DFT results

formula; space group; case; method; result; lab value
magnesium beryllium selenide MgBeSe2; I-42d; temperature: 300; r²SCAN+rVV10; c-axis lattice thermal conductivity at room temperature from the Boltzmann transport equation with r2SCAN 16.99 W/mK; -
GaAlF6; R-3; temperature: 300, grain: 20; r²SCAN; c-axis lattice thermal conductivity at room temperature from the Boltzmann transport equation with r2SCAN 15.27 W/mK; -
Heusler SnTiRu2; -; temperature: 300; r²SCAN; "c-axis lattice thermal conductivity at room temperature from the Boltzmann transport equation with r2SCAN 19.81 W/mK; κL(isotopically pure)/κL(natural) − 1 (r2SCAN, 300 K) 23.2 %"; -
π-SnSe; P213; temperature: 300; r²SCAN; c-axis lattice thermal conductivity at room temperature from the Boltzmann transport equation with r2SCAN 0.57 W/mK; SnSe (Pnma): thermal conductivity = 1.7 W/(m K) (along c, 300 K, PPMS thermal transport option and laser flash)
CuBS; R3m; temperature: 300; r²SCAN+D4; c-axis lattice thermal conductivity at room temperature from the Boltzmann transport equation with r2SCAN 27.28 W/mK; -